Table 9. Ionization energy of some elements
Element	IE (eV)
uranium	6.19
neptunium	6.27